DFT results

Calculations on tetragonal Al2 N3 Sc1 in I-4m2 with PBEsol yield a frequency of the lowest Γ-point optical mode (negative values denote imaginary frequencies) of 208.0 cm^-1, a mean electronic dielectric constant ε∞ of 5.561, an orientationally averaged refractive index in the long-wavelength limit of 2.358 and a double refraction (ne − no) of 0.033.

With HSE06, we obtain for monoclinic Ag1 Au2 Bi2 K3 in C2/m a computed VBM–CBM gap of 1.6 eV.

With PBE, we obtain for InAlO3 in R3c a static relative permittivity of 14.

With r2SCAN, we obtain for Ta3WC3 in R-3m a V/N of 12 Å3/atom.

Calculations on tetragonal Ba1 Cu2 Si2 in I4/mmm with r2SCAN yield a bandwidth of hyperbolic dispersion of 0.00 eV, a chroma √(a*² + b*²) of 3, a lightness index L* of 69, a CIE a* of 3, a CIE 1976 colour parameter b* of 1 and a lowest plasma energy ħω_p over all polarisations of 5.02 eV.

Calculations on baddeleyite-type LuOF with r2SCAN+rVV10 yield a ρ_calc of 8.83 g cm⁻³, an energy relative to the most stable decomposition products of -14 meV atom⁻¹ and an atomisation energy per atom of 6.97 eV per atom.

With PBEsol, we obtain for tetragonal C3 Mo1 Nb1 Ta1 in I4mm a ρ_calc of 10.48 g cm⁻³, a mean nearest-neighbor separation of 2.179 angstrom, a lattice constant a of 3.117 angstrom, a c-axis lattice parameter of 13.23 angstrom and an average distance from the Mo site to its 6 nearest neighbors of 2.207 angstrom.

With HSE06+D3, we obtain for rhombohedral Li1 Sb1 Te2 in R-3m a net magnetization of 0.0 μB/atom.

Calculations on TaNbIr6 in Fm-3m with PBEsol yield an electronic density of states near the Fermi level (within about 0.4 eV) of 0.408 states/eV per atom, a Hill-averaged shear modulus GH of 229.7 GPa, a Young's modulus (Voigt–Reuss–Hill average) of 566.5 GPa, a largest normal-mode wavenumber at the simulation cell's Brillouin-zone center of 219.8 cm^-1, an alloy formation enthalpy from the Pm-3m parent compounds TaIr3 and NbIr3 of 0.023 meV atom⁻¹ and a Hill-averaged Poisson ratio of 0.233.

With PBE, we obtain for rock-salt PbSe (at 6 gigapascals) (remark: doubtful) a Grüneisen γ(300 K) of 1.608. As measured, PbSe (NaCl type, Fm-3m) at ambient pressure has a Grüneisen parameter of 1.65.

Calculations on rhombohedral Al4 As1 N3 in R3m with SCAN (remark: doubtful: it includes the strain energy of another functional's geometry) yield a formation enthalpy of -1.1 eV per atom.

With r2SCAN, we obtain for hexagonal Al1 B2 in P6/mmm a V/N of 8 Å3/atom.

With r2SCAN, we obtain for trigonal Bi2 Pd2 Te5 in P-3m1 a formation enthalpy of -0.2 eV per atom.

Calculations on Mn6V2O11 in P-1 with r2SCAN+U yield a ρ_calc of 3.69 g cm⁻³.

Calculations on monoclinic Ba3 Cr2 O8 in C2 (transition: Curie) with r2SCAN fit to orders, mean field yield a MFA Curie temperature from a fit to different magnetic orderings of 35 K.

With PBEsol, we obtain for hexagonal C2 Hf1 W1 in P-6m2 a formation enthalpy of -0.2 eV per atom.

With r2SCAN+rVV10, we obtain for trigonal Cl3 P2 Sb1 Se3 in P31m a ρ_calc of 3.26 g cm⁻³ and an atomisation energy per atom of 2.90 eV per atom.

Calculations on AcTaO4 in P21/c with r2SCAN yield a ρ_calc of 9.12 g cm⁻³, an energy relative to the most stable decomposition products of 13 meV atom⁻¹ and an atomisation energy per atom of 7.33 eV per atom.

With r2SCAN, we obtain for the (11-20) surface of BaAgAs in P63/mmc (9.1 Å film) a computed VBM–CBM gap of 0.7 eV.

With r2SCAN, we obtain for Li4CoFe3O8 in P1 (transition: Curie) an energy of the spin-disordered state relative to the magnetically ordered state of 166 meV per spin, a local magnetic moment size in the magnetically disordered state relative to the ordered state of 102 % and a pressure change ΔP induced by magnetic disorder of 1.8 GPa.

Calculations on γ-TiAl in P4/mmm (+1% uniaxial strain along [110]) with PBEsol yield an electrical resistivity at 300 K of 20 uOhm cm. Experimentally, unstrained TiAl (phase not stated) has a resistivity of 48.5 μΩ cm (fused sample).

With r2SCAN+U, we obtain for rhombohedral Ag3 Cl10 Co2 in R-3 a V/N of 30 Å3/atom.

With r2SCAN, we obtain for tetragonal C1 Cr2 N3 Ti2 in P4/mmm a largest atomic magnetic moment of 2.10 μ_B, a μ0M of 0.00 T, a magnitude of the spin polarization at the Fermi level of 0.0 % and an energy of the lowest non-ferromagnetic order relative to the ferromagnetic state of -33.1 meV per magnetic atom.

Calculations on orthorhombic As1 Pd1 S1 in Pnma with r2SCAN yield a V/N of 21 Å3/atom. In the lab, As1 Pd1 S1 (P213) shows a volume of 17.56 Å³/atom (diffraction).